Calculated properties

With HSE06, we obtain for SrNiCr2O8 [R-3, No. 148] a theoretical band gap E_g of 3.63 eV.
With r2SCAN, we obtain for ZrTi2O [P1, No. 1] (NSP calculation) a theoretical band gap E_g of 0.00 eV.
With HSE06, we obtain for sodium orthotellurate (Na6TeO6) [P21/c, No. 14] a theoretical band gap E_g of 3.81 eV.
With r2SCAN+rVV10, we obtain for AgC4NH3I [P-1, No. 2] a theoretical band gap E_g of 1.77 eV. In the lab, it shows an optical gap of 2.92 eV (powder, diffuse reflectance).